Computed values

With HSE, we obtain for Ca₂AlSbO₆ (P2₁/c, No. 14) a high-frequency dielectric constant of 3.50, an index of refraction (n) of 1.87, a double refraction of 0.009, a sub-bandgap reflectance of 0.092 and an electronic polarizability of 12.0 Å³ per formula unit.
Calculations on CaInAlS₄ (Cmcm, No. 63) with r²SCAN yield a high-frequency dielectric constant of 4.68, an ionic contribution to the dielectric constant of 5.18, an index of refraction (n) of 2.16, a double refraction of 0.138, a sub-bandgap reflectance of 0.135 and an electronic polarizability of 22.3 Å³ per formula unit.
With r2SCAN and r2SCAN+rVV10, we obtain for Ag₂InGaTe₄ (I4̄, No. 82) a high-frequency dielectric constant of 9.82, an ionic contribution to the dielectric constant of 2.27, an index of refraction (n) of 3.13, a double refraction of 0.027, a sub-bandgap reflectance of 0.266 and an electronic polarizability of 45.3 Å³ per formula unit.
With r2SCAN and r2SCAN+rVV10, we obtain for Sr₃P₄ (Fdd2, No. 43) a high-frequency dielectric constant of 8.33, an ionic contribution to the dielectric constant of 5.97, an index of refraction (n) of 2.89, a double refraction of 0.392, a sub-bandgap reflectance of 0.236 and an electronic polarizability of 30.5 Å³ per formula unit.
Calculations on Ca₇Mg₂N₆ (C2/m, No. 12) with r²SCAN yield a high-frequency dielectric constant of 5.68, an ionic contribution to the dielectric constant of 14.5, an index of refraction (n) of 2.38, a double refraction of 0.168, a sub-bandgap reflectance of 0.167 and an electronic polarizability of 35.4 Å³ per formula unit.
With HSE06, on the structure from r2SCAN+U, we obtain for AlCrO2(OH)2 (Pm) a high-frequency dielectric constant of 3.71.
Calculations on Bi₃SbTe₆ (P2₁/m, No. 11) with r²SCAN yield a high-frequency dielectric constant of 20.84.
Calculations on CdZnS₂ (I4̄2d, No. 122) with HSE yield a high-frequency dielectric constant of 5.18, an index of refraction (n) of 2.28, a double refraction of 0.019, a sub-bandgap reflectance of 0.152 and an electronic polarizability of 12.4 Å³ per formula unit.
With HSE, we obtain for CaS₃O₁₀ (P2₁/c, No. 14) a high-frequency dielectric constant of 2.33, an index of refraction (n) of 1.53, a double refraction of 0.018, a sub-bandgap reflectance of 0.043 and an electronic polarizability of 14.1 Å³ per formula unit.
Calculations on SrB2O4 (R-3c) with r²SCAN yield a high-frequency dielectric constant of 2.64.
With r2SCAN+U and HSE06, we obtain for 6H-SrMnO₃ (P6₃/mmc, No. 194) (remark: has imaginary modes) a high-frequency dielectric constant of 5.81, an index of refraction (n) of 2.41, a double refraction of 0.203, a sub-bandgap reflectance of 0.171, an electronic polarizability of 8.38 Å³ per formula unit and a max. polar LO freq. of 810 cm^-1. When SrMnO3 (cubic perovskite, Pm-3m) is measured, the electronic permittivity is 7.6 (ceramic, 300 K, infrared reflectivity above the phonon frequencies).
With r2SCAN+U and HSE06, we obtain for Ni₂FeO₂(BO₃) (Pbam, No. 55) a high-frequency dielectric constant of 4.40, an ionic contribution to the dielectric constant of 7.19, an index of refraction (n) of 2.10, a double refraction of 0.088, a sub-bandgap reflectance of 0.125 and an electronic polarizability of 10.8 Å³ per formula unit.
With r²SCAN, we obtain for monoclinic BaBiO3 (C2/m) a high-frequency dielectric constant of 8.41, an ionic contribution to the dielectric constant of 26.2, an index of refraction (n) of 2.90, a double refraction of 0.123, a sub-bandgap reflectance of 0.237 and an electronic polarizability of 14.1 Å³ per formula unit. Experiment gives it an electronic permittivity of 5 (fit of reflectivity spectra).
With HSE, we obtain for LuAlO₃ (Imma, No. 74) a high-frequency dielectric constant of 3.75, an index of refraction (n) of 1.94, a double refraction of 0.052, a sub-bandgap reflectance of 0.102 and an electronic polarizability of 5.66 Å³ per formula unit. When LuAlO3 (Pnma) is measured, the refractive index is 1.94 (298 K, Ce-activated).
Calculations on Ti₃Ru₂O₁₁ (C2/c, No. 15) with HSE06, on the structure from r2SCAN yield a high-frequency dielectric constant of 9.99.
Calculations on elpasolite Rb₂NaErF₆ with HSE yield a high-frequency dielectric constant of 2.01, an index of refraction (n) of 1.42, a double refraction of 0.000, a sub-bandgap reflectance of 0.030 and an electronic polarizability of 10.2 Å³ per formula unit.